* beryllium zinc phosphide Be₂ZnP₂ in P3̄m1: a learned potential, harmonic, on a structure that the potential relaxed and DFT didn't edge ratio ν_high/ν_low of the lowest-lying vibrational band gap predicted by an ML potential (1 for a gapless spectrum) 1.17, zero-point vibrational energy (ZPVE) from a machine-learning interatomic potential 56.0 meV per atom, harmonic lattice entropy at 298 K from ML force field phonons 116.5 J/(mol K)
* Mo-Zn compound MoZn₂ in Fd3̄m, element: Zn: PBEsol, harmonic, at constant volume constant-volume heat capacity at 298 K (PBEsol, harmonic approximation) 69.6 J/(mol K)
* w-BN in P63mc: DFT (PBE) lowest ω_opt(Γ) (< 0 if imaginary) 472.7 cm-1, mean linear thermal expansivity at room temperature 1.825 ×10⁻⁶ K⁻¹, CTE perpendicular to c at room temperature 1.799 ×10⁻⁶ K⁻¹, linear thermal expansion coefficient parallel to the c axis at room temperature 1.877 ×10⁻⁶ K⁻¹, macroscopic Grüneisen parameter at room temperature 0.875, C_p at room temperature 16.708 J/(mol K); vs experiment: linear thermal expansion coefficient 2.7 10⁻⁶/K (wurtzite (w-BN)), linear thermal expansion coefficient 2.3 10⁻⁶/K (wurtzite, in the basal plane, 300 K), linear thermal expansion coefficient 2.6 10⁻⁶/K (wurtzite, along c, 300 K), heat capacity 16.63 J/(mol K) (wurtzite, 298 K)
* rock salt cesium fluoride (CsF), at 3 GPa: PET-OMAD-S (machine-learned potential) mean linear thermal expansivity at room temperature 19.50 ×10⁻⁶ K⁻¹, macroscopic Grüneisen parameter at room temperature 1.386, C_p at room temperature 49.30 J/(mol K), 298.15 K entropy 86.80 J/(mol K); vs experiment: CsF (Fm-3m) at ambient pressure: linear thermal expansion coefficient 31.7 10⁻⁶/K, Grüneisen parameter 1.49 (expansion), heat capacity 51.1 J/(mol K) (298 K), standard entropy 92.8 J/(mol K) (298.15 K, evaluated compilation)
* niobium monocarbide (NbC) in P6̄m2: DFT (PBEsol) 298.15 K entropy 38.94 J/(mol K); vs experiment: NbC (NaCl type, Fm-3m): standard entropy 8.38 cal/(mol K) (298 K)
* W₂Te₃O₁₅ in R3̄c, element: Te: r2SCAN, harmonic S_vib(298 K, r2SCAN) 340 J/(mol K), r2SCAN Te-projected mean phonon frequency ⟨ω⟩ 258 cm-1, average force constant of the Te atoms from the r2SCAN meta-GGA 675 N/m, single-axis r.m.s. atomic displacement √⟨u²⟩ of Te at T = 0 K (r2SCAN meta-GGA) 0.027 Å, single-axis r.m.s. atomic displacement √⟨u²⟩ of Te at T = 298 K (r2SCAN meta-GGA) 0.051 Å
* BeFe₂(TeO₃)₄ in I4̄2d: a learned potential, quasi-harmonic to first order, at constant pressure, on a structure that the potential relaxed and DFT didn't heat capacity at constant pressure at 300 K by a learned potential 355 J/(mol K)
* LaNi₂SbO₆ in P6₃/m: PET-OMat, harmonic (on a structure that the potential relaxed and DFT didn't) edge ratio ν_high/ν_low of the lowest-lying vibrational band gap predicted by an ML potential (1 for a gapless spectrum) 1, zero-point vibrational energy (ZPVE) from a machine-learning interatomic potential 61.7 meV per atom, harmonic lattice entropy at 298 K from ML force field phonons 198 J/(mol K), harmonic heat capacity at 298 K by a learned potential 198 J/(mol K)
* calcium hafnate (CaHfO3) in R3c: PBEsol, harmonic ω_upper/ω_lower for the first phonon band gap (PBEsol, 1 if none) 1.1, phonon zero-point energy (ZPE) with the PBEsol functional 59.6 meV per atom, harmonic lattice entropy at 298 K from PBEsol phonons 105.5 J/(mol K); vs experiment: CaHfO3 (Pnma): standard entropy 100.5 J/(mol K) (298 K)
* hexagonal titanium diboride (TiB2): PET-OMAD-S (machine-learned potential) mean linear thermal expansivity at room temperature 5.464 ×10⁻⁶ K⁻¹, macroscopic Grüneisen parameter at room temperature 1.346, C_p at room temperature 44.43 J/(mol K), 298.15 K entropy 28.005 J/(mol K); vs experiment: linear thermal expansion coefficient 7.8 10⁻⁶/K (mean coefficient), heat capacity 44.15 J/(mol K) (298.15 K), standard entropy 28 J/(mol K) (298 K)
* lutetium silver selenide LuAgSe₂ in P3̄m1: r2SCAN+rVV10, harmonic ratio of upper to lower edge energy of the lowest-energy phonon gap with the r2SCAN meta-GGA (taken as 1 if gapless) 1.1, r2SCAN zero-point vibrational energy 20.7 meV per atom, S_vib(298 K, r2SCAN) 175.6 J/(mol K)
* yttrium thallium telluride YTlTe₂ in R3̄m: PET-OMAD-S (machine-learned potential) lowest ω_opt(Γ) (< 0 if imaginary) 45.06 cm-1, mean linear thermal expansivity at room temperature 19.08 ×10⁻⁶ K⁻¹, CTE perpendicular to c at room temperature 25.96 ×10⁻⁶ K⁻¹, linear thermal expansion coefficient parallel to the c axis at room temperature 5.327 ×10⁻⁶ K⁻¹, macroscopic Grüneisen parameter at room temperature 1.624, C_p at room temperature 100.72 J/(mol K)
* LiAg3Br4 in Pm-3m: DFT (PBEsol) mean high-frequency relative permittivity 5.766, mean linear thermal expansivity at room temperature 31.31 ×10⁻⁶ K⁻¹, macroscopic Grüneisen parameter at room temperature 2.436, C_p at room temperature 209.36 J/(mol K), 298.15 K entropy 394.16 J/(mol K), direction-averaged n(0) 2.401
* potassium lanthanum fluoride (KLaF4) in P4/mmm: r2SCAN, quasi-harmonic to first order, at constant pressure, with the electrons' part, if any C_p(300 K) from r2SCAN 139.8 J/(mol K)
* delafossite CuGaO2 in R-3m, at 10 GPa: DFT (PBEsol) 298.15 K entropy 78.64 J/(mol K); vs experiment: CuGaO2 (R-3m) at ambient pressure: standard entropy 83.3 J/(mol K) (298 K)
* ordered Ga₀.₅Al₀.₅N in R3̄m: PET-OMAD-S (machine-learned potential) lowest ω_opt(Γ) (< 0 if imaginary) 197.7 cm-1, mean linear thermal expansivity at room temperature 8.183 ×10⁻⁶ K⁻¹, CTE perpendicular to c at room temperature 9.222 ×10⁻⁶ K⁻¹, linear thermal expansion coefficient parallel to the c axis at room temperature 6.103 ×10⁻⁶ K⁻¹, macroscopic Grüneisen parameter at room temperature 1.810, C_p at room temperature 37.02 J/(mol K)
* barium strontium antimonide Ba₂SrSb₂ in P3m1: PBEsol, harmonic, at constant volume constant-volume heat capacity at 298 K (PBEsol, harmonic approximation) 123.0 J/(mol K)
* Li-Ca-In compound LiCa₂In in Fm3̄m: r2SCAN, harmonic, at constant volume r2SCAN harmonic phonon heat capacity at 298 K 95.2 J/(mol K)
* Pb₂OF₂ in P4₂/nmc: self-consistent phonons (a learned potential corrected by r2SCAN, on DFT's structure as the potential relaxed it when warm) dynamical stabilization temperature (SCPH, r2SCAN-corrected potential) 0.0 K, SCPH static frequency of the lowest cell-doubling phonon at room temperature with an r2SCAN-corrected MLIP 24 cm-1, static frequency of the lowest Γ-point optical phonon at room temperature from SCPH with an r2SCAN-corrected potential 27 cm-1, static frequency of the softest supercell mode at room temperature from SCPH with an r2SCAN-corrected MLIP 24 cm-1, vibrational entropy at room temperature from SCPH with an r2SCAN-corrected machine-learning potential 177.5 J/(mol K), vibrational free energy at room temperature from SCPH with an r2SCAN-corrected potential -26.8 meV per atom
* ordered Sn₀.₃₇₅Si₀.₆₂₅ in P4̄m2: DFT (PBEsol) lowest ω_opt(Γ) (< 0 if imaginary) 57.84 cm-1, mean linear thermal expansivity at room temperature 3.981 ×10⁻⁶ K⁻¹, macroscopic Grüneisen parameter at room temperature 0.558, C_p at room temperature 21.95 J/(mol K), 298.15 K entropy 28.49 J/(mol K)
* AuScF6 in P-1: a learned potential, harmonic, at constant volume, on a structure that the potential relaxed and DFT didn't harmonic heat capacity at 298 K by a learned potential 164.0 J/(mol K)
* lanthanum iron phosphide LaFe₄P₁₂ in Im3̄: PBEsol, quasi-harmonic to first order, at constant pressure, with the electrons' part, if any isobaric heat capacity C_p at room temperature (PBEsol) 360 J/(mol K)
* delafossite cuprous aluminate (CuAlO2) in R3̄m: r2SCAN, harmonic, at constant volume r2SCAN harmonic phonon heat capacity at 298 K 70.0 J/(mol K)
* Na-Ca-Al compound NaCa₂Al₃ in P6₃/mmc: PET-OMat, quasi-harmonic to first order, at constant pressure (on a structure that the potential relaxed and DFT didn't) heat capacity at constant pressure at 300 K by a learned potential 147.6 J/(mol K)
* SrPd3Zn2 in P6/mmm, at: L: PBEsol, harmonic ω_upper/ω_lower for the first phonon band gap (PBEsol, 1 if none) 1.05, phonon zero-point energy (ZPE) with the PBEsol functional 25.6 meV per atom, harmonic lattice entropy at 298 K from PBEsol phonons 229.2 J/(mol K), lowest phonon frequency at the L point (PBEsol, imaginary modes shown as negative) 34 cm-1
* tetragonal KN3 in I4/mcm, temperature: 300: self-consistent phonons (a learned potential corrected by PBEsol, on DFT's structure as the potential relaxed it when warm) SCPH phonon entropy at room temperature using a machine-learned potential corrected to PBEsol 104.0 J/(mol K), SCPH phonon stabilisation temperature with an interatomic potential corrected to PBEsol 0.0 K; vs experiment: standard entropy 86 J/(mol K) (tetragonal)
* lanthanum aluminum silicide LaAl₂Si₂ in P3̄m1: PBEsol, quasi-harmonic to first order, at constant pressure isobaric heat capacity C_p at room temperature (PBEsol) 114.0 J/(mol K)
* barium-I (Ba): DFT-LDA mean linear thermal expansivity at room temperature 14.38 ×10⁻⁶ K⁻¹, macroscopic Grüneisen parameter at room temperature 0.563, C_p at room temperature 25.86 J/(mol K), 298.15 K entropy 62.05 J/(mol K); vs experiment: linear thermal expansion coefficient 18 10⁻⁶/K (350 K), Grüneisen parameter 0.9 (298 K, approximate), heat capacity 28.07 J/(mol K) (bcc, 298 K), standard entropy 62.8 J/(mol K) (bcc, 298 K)
* tetragonal PTO (PbTiO3): PET-OMAD-S (machine-learned potential) lowest ω_opt(Γ) (< 0 if imaginary) 90.20 cm-1, mean linear thermal expansivity at room temperature 3.173 ×10⁻⁶ K⁻¹, macroscopic Grüneisen parameter at room temperature 0.145, C_p at room temperature 102.75 J/(mol K), 298.15 K entropy 127.25 J/(mol K); vs experiment: linear thermal expansion coefficient -6.63 10⁻⁶/K (298 to 763 K, mean coefficient of the unit-cell volume), heat capacity 104.4 J/(mol K) (298 K), standard entropy 112 J/(mol K) (298 K)
* CaMgCdBr6 in P312: r2SCAN+rVV10, harmonic, at constant volume r2SCAN harmonic phonon heat capacity at 298 K 216.0 J/(mol K)
* scandium nickel hydride ScNi₂H₆ in P6/mmm: PBEsol, harmonic ω_upper/ω_lower for the first phonon band gap (PBEsol, 1 if none) 1.13, phonon zero-point energy (ZPE) with the PBEsol functional 150.2 meV per atom, harmonic lattice entropy at 298 K from PBEsol phonons 108.9 J/(mol K), constant-volume heat capacity at 298 K (PBEsol, harmonic approximation) 99.0 J/(mol K)
* spinel LiTi₂O₄: PBEsol+DMFT at 600 K share of the density of states projected onto magnetic ions at the poorer gap edge in dynamical mean-field theory (0 if there is no gap or a wide band sets it) 0.0 %, electronic heat capacity coefficient by DMFT 13.3 mJ/(mol K²); vs experiment: Sommerfeld coefficient 19.18 mJ/(mol K²) (from 8 to 20 K, from the heat capacity, on a polycrystal)